When the (100) face of Y5PtSe4 [I4/mmm] (d_slab = 6.0 Å) is calculated with DFT-HSE06 (remark: doubtful: it includes the strain energy of another functional's geometry), the γ_surf is 1.03 J/m2.
When MgNb2Ni3 [P4/mmm] (same cell size and shape as MgNb2Ir3) is calculated with r²SCAN+rVV10, the average DOS within approximately ±0.2 eV of the Fermi level is 1.066 states/eV per atom.
We ran r²SCAN+rVV10 with HSE06 band edges on substitutional magnesium on the copper site (MgCu) in CuAlSnSe4 [I-4] and found that its (+/-) thermodynamic transition level above the valence band edge is 1.39 eV and its (+/-) thermodynamic transition level below the conduction band edge is 0.20 eV.
When SrF2 (111) (Fm-3m) deposited on Ba2OTe (001) (P4/nmm), lattice match 2 is calculated with r²SCAN+rVV10, the work of separation W_sep is 0.313 J/m2, the shortest film–substrate distance is 2.81 Å and the interfacial dipole shift is -0.0664 eV.
We ran DFT-r2SCAN on Ta4ZnPd5 [Cmmm] and found that its lowest optical phonon frequency at Γ (imaginary shown as negative) is 72.94 cm⁻¹.
When AuSn3As2 [Immm] is calculated with DFT-r2SCAN, the 44 component of the elastic stiffness tensor in Voigt notation is 12.1 GPa, the 55 component of the elastic stiffness tensor in Voigt notation is 53.6 GPa and the 66 component of the elastic stiffness tensor in Voigt notation is 19.6 GPa.
When holes in Ag3WO3F3 [R3] is calculated with HSE06 with spin–orbit coupling, the Seebeck coefficient S at T = 600 K and doping concentration 1e+18 cm⁻³ is 778 μV/K, the Seebeck coefficient S at T = 600 K and doping concentration 1e+19 cm⁻³ is 579 μV/K, the Seebeck coefficient S at T = 600 K and doping concentration 1e+20 cm⁻³ is 381 μV/K and the Seebeck coefficient S at T = 600 K and doping concentration 1e+21 cm⁻³ is 185 μV/K.
We ran DFT-r2SCAN on Y2CuZn16 [R3m] and found that its σ_abs/V for a small spherical nanoparticle in water at λ = 400–700 nm is 10 μm²/μm³ and its σ_abs/V for a small spherical nanoparticle in water at λ = 700–1350 nm is 4.9 μm²/μm³.
We ran DFT-r2SCAN on RbLiZrS3 [P2_1/m] and found that its calculated Eg^dir is 1.92 eV.
When Ba2MnTaO6 [C2/c] is calculated with r²SCAN+U, the energy above the convex hull is 4 meV/atom, the density is 7.50 g cm⁻³ and the formation energy with SOC is -3.072 eV per atom.
When TiSb2 (110) (I4/mcm) deposited on Mo (110) (Im-3m) is calculated with r²SCAN+rVV10, the work of separation W_sep is 3.36 J/m2, the shortest film–substrate distance is 2.61 Å and the Φ(film) − Φ(substrate) is 0.12 eV.
When NbCoCu4 [F-43m] ((001) biaxial strain, ε = -1.5%) is calculated with HSEsol, the calculated bandgap energy is 0.00 eV.
We ran PBE0 on C on N's site next to Si on N's site in beta-Si3N4 [P63/m] and found that its metastable (+/0) thermodynamic transition level above the valence band edge is 1.20 eV.
We ran DFT-r2SCAN on Ta4NbRu [P4/mmm] and found that its average Bader volume per Ta atom is 16.8 Å^3, its average Bader volume per Nb atom is 16.5 Å^3 and its average Bader volume per Ru atom is 19.1 Å^3.
When HfNiGa2 [I4mm] is calculated with DFT-r2SCAN, the cell volume per atom is 15.0 Å³/atom. Measurements on it find a volume of 15.16 Å³/atom (diffraction).
When Tl2TbBiS4 [P2/m] is calculated with r²SCAN+rVV10, the hole effective mass at 3° from the c* axis is 0.29 m0, the hole mass 3° off the a-axis is 0.60 m0 and the hole mass along the b-axis is 0.64 m0.
We ran r²SCAN with spin–orbit coupling on niobium diantimonide [C2/m] (remark: The undoped crystal's own electrons and holes change the coefficient by 10 μV/K or more up to 10²⁰ per cm³ at 300 K, up to 10²¹ at 600 K and up to 10²¹ at 900 K, and the second set's often at heavier doping and lower temperature too. Those values, of which some even have their sign reversed, hang on the overlap, and on giving electrons and holes the same relaxation time. HSE06 gives these bands no gap) and found that its Seebeck coefficient S of the undoped material in its most conductive direction at 300 K is -16 μV/K, its Seebeck coefficient S of the undoped material in its most conductive direction at 600 K is -45 μV/K, its Seebeck coefficient S of the undoped material in its most conductive direction at 900 K is -53 μV/K, its S (undoped, second-best conducting axis, 300 K) is -1 μV/K, its S (undoped, second-best conducting axis, 600 K) is -10 μV/K and its S (undoped, second-best conducting axis, 900 K) is -11 μV/K.
When In2O3 (100) (Ia-3) deposited on HfO2 (001) (Pbca) is calculated with r²SCAN+rVV10, the work of separation W_sep is 1.76 J/m2, the shortest film–substrate distance is 2.04 Å and the interfacial dipole shift is -0.27 eV.
When FeCo (110) (Pm-3m) deposited on BaSnO3 (100) (Pm-3m), lattice match 2 is calculated with r²SCAN+rVV10 (remark: this method failed a lab check: work of separation), the work of separation W_sep is 1.92 J/m2.
When 4H-zinc sulfide is calculated with rSCAN, the calculated maximum gap around the Fermi energy is 2.754 eV and the calculated E_gap (HOMO-LUMO) is 2.754 eV. As measured, it has a band gap of 3.85 eV (4H).
We ran DFT-r2SCAN on BaCu2In [R-3m] and found that its Ba 5d contribution to N(EF) in states per eV per Ba atom is 0.69, its Cu 3d contribution to N(EF) in states per eV per Cu atom is 0.12, its In 5s contribution to N(EF) in states per eV per In atom is 0.037 and its In 5p contribution to N(EF) in states per eV per In atom is 0.84.
When Gd3Ga5O12 [Ia-3d] is calculated with PBE+D3 (remark: in its own antiferromagnetic order), the net magnetic moment μ is 0.00 μB/atom.
When CsLiZnTe2 [I-4m2] is calculated with r²SCAN+rVV10, the ab-plane effective electron mass is 0.21 m0 and the c-axis electron effective mass is 0.32 m0.
We ran r²SCAN with HSE06 band edges on the fluorine self-interstitial (F_{i}) in RbHfF5 [Cmce] and found that its number of unpaired electrons in the +1 charge state is 0.00, its number of unpaired electrons in the 0 charge state is 1 and its number of unpaired electrons in the -1 charge state is 0.00.